PuB2 (P6/mmm): calculated and measured properties

### Density
| source | value | notes |
|---|---|---|
| r2SCAN meta-GGA | 12.48 g/cm³ | calculated |
| lab | 12.67 g/cm³ | hexagonal, theoretical density from lattice |
| lab | 12.81 g/cm³ | hexagonal, theoretical density |
| lab | 12.47 g/cm³ | hexagonal |
| lab | 12.674 g/cm³ | X-ray density |

### Volume
| source | value | notes |
|---|---|---|
| r2SCAN meta-GGA | 11.79 Å³/atom | calculated |
| lab | 11.38 Å³/atom | diffraction |
| lab | 11.57 Å³/atom | diffraction |